Calculated properties

crystal  space group  case  theory  calculated band gap [eV]  measured
BeZnS2  P-4m2  -2.4% uniaxial strain along [001]  HSE  4.07  -
PbZnS2  P-4m2  on the lattice of CdZnS2  HSE06@PBE  0.59  -
fcc Ca  -  biaxially strained by -1% in the (111) plane  GGA-PBEsol  0.00  unstrained Ca (Fm-3m): band gap 0 eV (a metal, no gap)
CdZnO2  P3m1  -  HSEsol  1.33  -
D022 VAl3  I4/mmm  at 12 gigapascals  GGA-PBE  0.00  -
LuNiSi2  Cmcm  -  r²SCAN  0.00  -
ZrRuSi  F-43m  -  LDA+SOC  0.00  ZrRuSi (Fe2P type, P-62m): band gap 0 eV (a metal, no gap)
CaRhH7  Imm2  -  HSE  3.82  -
beta-Na3SbS4  -  +4.5% shear deformation between [001] and [110]  GW (G₀W₀@PBE)  3.35  -
Ta6TeSe2  C2/m  -  HSE  0.00  -
B2 RuAl  Pm-3m  -  PW91  0.00  band gap 0 eV (metallic, no gap)
FeCoNi2  Pmma  in the unit cell of FePtNi2  GGA-PBE  0.00  -